Simulation summary

With r²SCAN+rVV10, we obtain for tetragonal C10H16 (P-42_1c) a bulk over shear modulus of 1.63, a longitudinal sound speed of 4.16 km/s, a transverse sound speed of 2.42 km/s, a mean sound speed of 2.69 km/s, a Debye temperature of 417 K and a minimum lattice thermal conductivity of 1.4 W/(m K).
Calculations on orthorhombic CrUSe3 (Pnma) with r²SCAN yield a magnetisation of 0.62 T and a spin polarisation at Fermi level of 100 %.
Calculations on p-type conduction in wurtzite Ge0.5Si0.5 with r²SCAN + spin-orbit coupling (remark: The undoped crystal's own electrons and holes change the coefficient by 10 μV/K or more up to 10¹⁸ per cm³ at 600 K and up to 10¹⁹ at 900 K, and the second set's often at heavier doping and lower temperature too. Those values, of which some even have their sign reversed, hang on the gap, and on giving electrons and holes the same relaxation time. r2SCAN usually makes a gap too narrow. HSE06 gives these bands a gap of 0.91 eV) yield a highest power factor over relaxation time (300 K) of 4.0 ×10¹⁰ W/(m K² s), a highest power factor over relaxation time (600 K) of 13 ×10¹⁰ W/(m K² s) and a highest power factor over relaxation time (900 K) of 28 ×10¹⁰ W/(m K² s).
Calculations on orthorhombic Co3Pd4Ni (Pmm2) (+0.5% uniaxial strain along [010]) with HSE12s yield a theoretical band gap of 0.00 eV.
Calculations on rhombohedral platinum diselenide (PtSe2) (R-3m) (at 0.5 GPa) with r²SCAN yield a theoretical smallest direct gap of 0.883 eV.
With r²SCAN+rVV10, we obtain for monoclinic K3AcBi2S6 (C2/m) (at 300 K) a frequency below which heat is carried (50%) of 31 cm-1 and a frequency below which heat is carried (90%) of 91 cm-1.
With r²SCAN, we obtain for tetragonal ordered ZnS0.6Te0.4 (I-4m2) a lowest optical phonon at the zone centre (negative if imaginary) of 46.86 cm⁻¹, a mean lattice thermal conductivity at 300 K of 9.105 W/(m K), a lattice thermal conductivity across the c axis at 300 K of 10.60 W/(m K) and a mean lattice thermal conductivity at 300 K with a single isotope of each element of 9.417 W/(m K).
With r²SCAN, we obtain for tetragonal ordered YMg0.5Zn3.5 (P-4m2) an electrons per atom (filled shells, Y 4d) of 2.7, a band centre from the Fermi level (filled shells, Y 4d) of -1.83 eV, an electrons per atom (filled shells, Zn 3d) of 10 and a band centre from the Fermi level (filled shells, Zn 3d) of -7.41 eV.
With r²SCAN with HSE06 band edges, we obtain for C on O's site in Al3O3N (R-3m) (remark: further charges may be stable) a zero phonon line (electron capture at charge 0) of 3.44 eV, a relaxation energy (electron capture at charge 0) of 3.08 eV, a mean phonon energy (electron capture at charge 0) of 65 meV, a lower bound on the Huang Rhys factor (electron capture at charge 0) of 47.6 and a classical barrier to nonradiative capture (electron capture at charge 0) of 0.01 eV.
Calculations on orthorhombic tin monoxide (SnO) (Pmn2_1) with r²SCAN + spin-orbit coupling yield a undoped Seebeck coefficient with scattering by density of states (900 K) of -784 μV/K.
With PET-MAD-S 1.6 (machine-learned potential), we obtain for the (100) surface of Sr3AsBi (Pmmn) (9.6 Å film) a surface energy of 0.71 J/m².
With r²SCAN+rVV10, we obtain for rhombohedral Pb7SeBr12 (R-3) a shear modulus of 5 GPa and a Young's modulus of 14 GPa.
Calculations on CaC2-type barium peroxide with evGW0@r²SCAN yield a theoretical band gap of 4.25 eV.
Calculations on a vacant S site (VS) in orthorhombic ScInS3 (Cmc2_1) (site 4a at 0 0.27 0.27) with r²SCAN+rVV10 with HSE06 band edges (remark: further charges may be stable) yield a transition level above valence band (+2/0) of 1.28 eV and a transition level below conduction band (+2/0) of 1.39 eV.
With r²SCAN+rVV10, we obtain for triclinic Ag2AuNpCl8 (P-1) an energy above hull of 46 meV/atom, a cohesive energy of 3.34 eV/atom and a density of 5.05 g/cm³.
Calculations on SrLa2O4 (I-42d) with r²SCAN yield a net magnetic moment of 0.00 μB per atom.
With r²SCAN, we obtain for hexagonal LaMgAg2 (P6_3/mmc) an energy above hull of 0.0 meV/atom, a cohesive energy of 3.12 eV/atom and a density of 6.53 g/cm³.
Calculations on Lu4Te3SeS3 (C2) with GGA-PBEsol yield a lowest optical phonon at the zone centre (negative if imaginary) of -31.80 cm⁻¹.
With r²SCAN, we obtain for orthorhombic ScPt2Ge (Cmcm) a field gradient Vzz (Sc) of 2.34 ×10²¹ V/m², a field gradient's asymmetry (Sc) of 0.15, a quadrupole coupling size (Sc) of 12.4 MHz, a highest NQR line (Sc) of 2.66 MHz, a field gradient Vzz (Ge) of -4.86 ×10²¹ V/m² and a field gradient's asymmetry (Ge) of 0.93.
Calculations on rhombohedral Ti2InS (R3m) with r²SCAN yield a states at the Fermi level per eV per atom of its element (Ti 3d) of 1.44, a states at the Fermi level per eV per atom of its element (In 5s) of 0.010, a states at the Fermi level per eV per atom of its element (In 5p) of 0.18 and a states at the Fermi level per eV per atom of its element (S 3p) of 0.028.
With r²SCAN, we obtain for tetragonal Zn5Ga3 (P4/mmm) a density of 7.19 g/cm³.
Calculations on Sc12Fe6Sb (Im-3) with r²SCAN yield a nearest neighbours (Fe–Fe) of 2.13 Å, a nearest neighbours (Sc–Fe) of 2.52 Å and a nearest neighbours (Sc–Sb) of 3.22 Å.
With r²SCAN with HSE06 band edges, we obtain for N replacing As (NAs) in orthorhombic FeAs4 (C222_1) (site 8c at 0.22 0.48 0.7) a zero phonon line (electron capture at charge +1) of 0.77 eV, a relaxation energy (electron capture at charge +1) of 0.17 eV, a mean phonon energy (electron capture at charge +1) of 25 meV, a lower bound on the Huang Rhys factor (electron capture at charge +1) of 6.7, a classical barrier to nonradiative capture (electron capture at charge +1) of 0.52 eV and an emission peak if radiative (electron capture at charge +1) of 0.60 eV.
Calculations on Heusler MnFe2Si (-1.5% uniaxial strain along [001]) with HSE (remark: doubtful) yield a volume of 13.4 Å³ per atom. When unstrained MnFe2Si (Fm-3m) is measured, the volume is 10.92 Å³/atom (diffraction).